Values from experiment

[experimental] KIO3 (Pm-3m, Z = 1, diffraction): cell volume = 89.25 Å³, or 17.85 Å³ per atom
[experimental] LiYbPb (P-6m2, Z = 3, 293 K, diffraction): cell volume = 228.8 Å³, or 25.42 Å³ per atom